First-principles data

antifluorite Rb2S (space group Fm-3m)
functional: MS2
volume: 38.8 A^3/atom
experimental value: volume 37.31 Å³/atom (diffraction)

SiHF3 (space group P21/c)
functional: HSE06
calculated band-gap energy: 10.04 eV

HInO2 (space group Pmn21), (100) face, d_slab = 10.0 Å
functional: HSE06@PBE
calculated minimum direct band gap: 3.114 eV
experimental value: HInO2 (Pmn21): optical gap 3.7 eV (at an unstated temperature, by diffuse reflectance, on a powder)

alpha-tantalum hemicarbide (space group P-3m1)
functional: r2SCAN
in-plane ρλ product: 24.08 10⁻¹⁶ Ω m²
ρλ along the c-axis: 19.70 10⁻¹⁶ Ω m²

O3-VLiO2
functional: a learned potential, at 300 K with vibrations, on a structure that the potential relaxed and DFT didn't
V(300 K) from an ML potential including phonons: 9.02 A^3/atom

Ba2CuScO4 (barium copper scandium oxide) (space group P4/mmm)
functional: the study of doping limits (r2SCAN, against HSE06's band edges)
E_pin(p-type) − E_VBM: 0.48 eV
n-type doping limit below the CBM: 0.70 eV

β-cesium chloride
functional: r2SCAN
density: 3.25 g cm⁻³
energy above the lowest-energy combination of other phases: -320 meV atom⁻¹
atomization energy per atom: 3.23 eV/atom
experimental value: density 3.23 g/cm³ (halite type, high-temperature phase); CsCl (Pm-3m): cohesive energy 3.27 eV per atom

EuLuAl2O6 (space group Pmc21)
functional: r2SCAN
largest local moment: 5.96 μ_B
magnetisation μ_0M: 0.69 T
min(E_non-FM) − E_FM: 0.0 meV per magnetic atom

carbon dioxide, (0001) slab, thickness of about 8 Å, with substitution of the outermost O by Se
functional: HSE06@PBE
conduction band minimum below the vacuum level: 3.03 eV

PbCsPO4 (space group Pnma)
functional: HSE06
calculated band-gap energy: 5.30 eV

Na5Ca3Mn2Se10 (sodium calcium manganese selenide) (space group C2/m)
functional: r2SCAN
volume: 23.9 A^3/atom

tungsten disulfide, 2D sheet, under an in-plane biaxial strain of +2%
functional: PBEsol
lowest q = 0 optical phonon frequency ν_opt (minus sign if imaginary): 289.6 cm-1

Tl2BaIn2I6 (thallium barium indium iodide) (space group I4/mmm)
functional: r2SCAN+rVV10
calculated minimum direct band gap: 2.34 eV

CaCdSi2P4 (space group I-4)
functional: r2SCAN
volume: 21.9 A^3/atom

LaAuSb2 (lanthanum gold antimonide) (space group P4/nmm)
functional: PBEsol
magnetic moment: 0.00 μ_B/atom

NbMo2Al (space group P42/mmc)
functional: r2SCAN
volume: 15.8 A^3/atom

NbSi3C4 (space group P-4m2)
functional: GFN1-xTB (tight binding)
calculated band-gap energy: 0.00 eV

Li2BC3 (space group Fmmm)
functional: PBE
calculated band-gap energy: 0.00 eV

Sc7InN8 (scandium indium nitride) (space group C2/m), neutral vacant N site (site 3 of 3), 32-atom supercell, elemental reference states
functional: r2SCAN
remark: doubtful: it includes the strain energy of another functional's geometry
E_f: 3.29 eV

MgBaSiH (space group P4/nmm)
functional: PBEsol with the coupling to phonons
electronic specific heat coefficient γ: 8.25 mJ/(mol K²)

CdZn4Se5 (space group I-4m2)
functional: HSE06
calculated band-gap energy: 2.11 eV
experimental value: Cd0.2Zn0.8Se (alloy, zincblende, F-43m): band gap 2.37 eV (film, 300 K, spectroscopic ellipsometry)

Sr4OI6 (space group P63mc)
functional: HSE06
calculated band-gap energy: 4.79 eV

Nb2BP3O14 (space group P1)
functional: r2SCAN
total (electronic + ionic) dielectric constant: 6.7

Mg2GeO6Te (space group R-3)
functional: r2SCAN+rVV10
shear modulus: 43 GPa
E-modulus: 104 GPa

gray antimony (Sb), (11-20) face, d_slab = 6.6 Å
functional: LDA
surface ionization potential: 4.77 eV

VCl2·2H2O (space group C2/m)
functional: PBE
volume: 13.5 A^3/atom

cubic perovskite HgCsF3 (space group Pm-3m)
functional: r2SCAN+rVV10
density: 6.85 g cm⁻³
energy above the lowest-energy combination of other phases: -16 meV atom⁻¹
atomization energy per atom: 3.09 eV/atom

Rb2Zn10P3I13 (space group Cm)
functional: r2SCAN+rVV10
density: 4.64 g cm⁻³
energy above the lowest-energy combination of other phases: 10 meV atom⁻¹
atomization energy per atom: 2.43 eV/atom

BaPd2Al2 (space group I4/mmm)
functional: r2SCAN
mean imaginary relative permittivity ε″ due to interband transitions in the 800–2500 nm range: 36.7
spectrally averaged (700–1350 nm) volume-normalised absorption of a small nanosphere in water: 3.4 μm² per μm³
spectrally averaged (400–700 nm) volume-normalised absorption of a small nanosphere in water: 35.3 μm² per μm³

Mg3TeSe2 (space group Imm2), ion: Mg, by: vacancy, directions: 1
functional: a learned potential (on structures that it relaxed and DFT didn't)
MLIP migration energy for vacancy-mediated Mg diffusion along the most favorable pathway: 0.71 eV

HfZr3N4 (hafnium zirconium nitride) (space group P-6m2)
functional: PBEsol
near-Fermi-level density of states (DOS, window half-width ≈ 0.2 eV): 0.281 states/eV per atom
G_H: 164.7 GPa
E_Hill: 410.1 GPa
elastic modulus C11: 516.0 GPa
elastic modulus C12: 147.8 GPa
elastic modulus C13: 134.7 GPa

NiAs-type CuSn, under uniaxial strain of -1% in the [0001] direction
functional: PBEsol
near-Fermi-level density of states (DOS, window half-width ≈ 0.2 eV): 0.327 states/eV per atom
mean carrier speed at the Fermi energy: 11.64 10⁵ m/s
Drude plasma energy ħω_p averaged over directions: 8.271 eV
basal-plane Drude plasma energy ħω_p: 8.576 eV
intraband plasma frequency ω_p (E ∥ c): 7.625 eV
ρ_0λ averaged over transport directions: 8.923 10⁻¹⁶ Ω m²